Formula; Symmetry; Case; Theory; Result; measured
monoclinic CuYGe2; P2_1/m; -; r2SCAN; "number of electrons in occupied 4p states per Ge atom 3.0; germanium 4p band centre (filled states only, Fermi level at zero) -3.92 eV"; -
Hf3Cu2In3; P-62m; -; r2SCAN; "elastic constant C11 184 GPa; elastic constant C12 71.6 GPa; elastic constant C13 99.1 GPa; elastic constant C33 146 GPa; elastic constant C44 87.7 GPa"; -
rhombohedral TcAg6F12; R-3; -; r2SCAN; N(EF) 0.40 per eV per atom; -
Ag(OH)F; P212121; -; r2SCAN; "formation energy relative to the convex hull 6 meV atom⁻¹; cohesive energy of the solid 3.20 eV/atom; density 5.48 g/cc"; -
orthorhombic Na4SiSe4; Pnma; -; r2SCAN+rVV10; "formation energy relative to the convex hull 14 meV atom⁻¹; cohesive energy of the solid 3.36 eV/atom; density 3.17 g/cc"; -
orthorhombic GaSc3O; Pmmm; -; r2SCAN; mean atomic volume 17 Å^3/atom; -
trigonal Ti8Cd4N7; P-3m1; -; PBEsol; mean atomic volume 12 Å^3/atom; -
tetragonal BiCeTe; P4/nmm; (100) in-plane biaxial strain of -4.5%; PBEsol; "length of lattice vector c 8.733 Å; density 9.343 g/cc; average nearest-neighbor distance 3.101 Å; shortest Bi–X distance (X in the first shell) 3.121 Å; first-shell Bi bond distance (max.) 3.384 Å; out-of-plane strain ε⊥ for the (100) orientation 4.279 %"; unstrained BiCeTe (P4/nmm): a = 4.459, c = 9.472 Å (single crystal, 298 K, single-crystal X-ray diffraction)